According to HSE06 hybrid DFT, FeMgF$_{4}$ [No. 65] has a sizes of the largest moments within atomic spheres (Fe) of 3.48 μB. According to HSE06 hybrid DFT, TaP$_{2}$O$_{8}$ [No. 62] has a sizes of the largest moments within atomic spheres (O) of 0.49 μB. At the HSE06 hybrid DFT level, Ba$_{2}$Mn$_{3}$Se$_{6}$O$_{18}$ [No. 14] shows a sizes of the largest moments within atomic spheres (Mn) of 4.30 μB. At the HSE06 hybrid DFT level, CuAg$_{5}$F$_{6}$ [No. 2] shows a sizes of the largest moments within atomic spheres (Cu) of 0.82 μB. At the HSE06 hybrid DFT level, ordered Cs$_{0.5}$Li$_{0.5}$OsO$_{4}$ [No. 12] shows a sizes of the largest moments within atomic spheres (Os) of 0.30 μB and a sizes of the largest moments within atomic spheres (O) of 0.10 μB. According to HSE06 hybrid DFT, K$_{2}$Mn$_{3}$V$_{2}$O$_{11}$C [No. 176] has a sizes of the largest moments within atomic spheres (Mn) of 4.19 μB. Experiment gives CrI2 (Cmc21) an ordered moment of 2.95 μB (for Cr, 8 K, time-of-flight neutron powder diffraction). According to HSE06 hybrid DFT, orthorhombic chromium(II) iodide has a sizes of the largest moments within atomic spheres (Cr) of 3.71 μB. According to HSE06 hybrid DFT, FeMnMg$_{30}$O$_{32}$ [No. 47] has a sizes of the largest moments within atomic spheres (Mn) of 4.20 μB and a sizes of the largest moments within atomic spheres (Fe) of 3.45 μB. At the HSE06 hybrid DFT level, VAgNaBr$_{6}$ [No. 5] shows a sizes of the largest moments within atomic spheres (V) of 1.81 μB, a sizes of the largest moments within atomic spheres (Ag) of 0.32 μB and a sizes of the largest moments within atomic spheres (Br) of 0.14 μB. At the HSE06 hybrid DFT level, RhCeSiH [No. 129] shows a sizes of the largest moments within atomic spheres (Ce) of 0.94 μB. At the HSE06 hybrid DFT level, Ba2Cu(BO3)2 [C2/m] shows a sizes of the largest moments within atomic spheres (Cu) of 0.72 μB. At the HSE06 hybrid DFT level, Ruddlesden-Popper Co$_{3}$Nd$_{4}$O$_{10}$ [No. 14] (remark: 4f moments left out) shows a sizes of the largest moments within atomic spheres (Co) of 2.29 μB. According to HSE06 hybrid DFT, CaMn$_{3}$O$_{13}$P$_{3}$ [No. 11] has a sizes of the largest moments within atomic spheres (Mn) of 3.39 μB. According to HSE06 hybrid DFT, Cd$_{2}$CuCl$_{6}$ [No. 12] has a sizes of the largest moments within atomic spheres (Cu) of 0.70 μB. At the HSE06 hybrid DFT level, Os$_{2}$Sr$_{3}$O$_{9}$ [No. 166] shows a sizes of the largest moments within atomic spheres (Os) of 0.76 μB and a sizes of the largest moments within atomic spheres (O) of 0.12 μB. According to HSE06 hybrid DFT, MnCs$_{2}$I$_{6}$ [No. 225] has a sizes of the largest moments within atomic spheres (Mn) of 4.10 μB and a sizes of the largest moments within atomic spheres (I) of 0.14 μB. According to HSE06 hybrid DFT, UCaNa$_{2}$F$_{8}$ [No. 119] has a sizes of the largest moments within atomic spheres (U) of 1.71 μB. At the HSE06 hybrid DFT level, Ni$_{2}$ZnO$_{4}$ [No. 88] shows a sizes of the largest moments within atomic spheres (Ni) of 0.88 μB. According to HSE06 hybrid DFT, RhPtF$_{6}$ [No. 5] has a sizes of the largest moments within atomic spheres (Pt) of 0.55 μB. At the HSE06 hybrid DFT level, Mo$_{3}$TlRb$_{2}$F$_{12}$ [No. 12] shows a sizes of the largest moments within atomic spheres (Mo) of 1.71 μB. At the HSE06 hybrid DFT level, NiS2O6F2 [P-3] shows a sizes of the largest moments within atomic spheres (Ni) of 1.76 μB. According to HSE06 hybrid DFT, CrAg$_{2}$CsCl$_{8}$ [No. 2] has a sizes of the largest moments within atomic spheres (Cr) of 2.77 μB, a sizes of the largest moments within atomic spheres (Ag) of 0.41 μB and a sizes of the largest moments within atomic spheres (Cl) of 0.22 μB. At the HSE06 hybrid DFT level, SnCrAlO$_{6}$ [No. 102] shows a sizes of the largest moments within atomic spheres (Cr) of 1.09 μB. According to HSE06 hybrid DFT, NiNCl2 [C2/m] has a sizes of the largest moments within atomic spheres (Ni) of 1.68 μB and a sizes of the largest moments within atomic spheres (Cl) of 0.14 μB.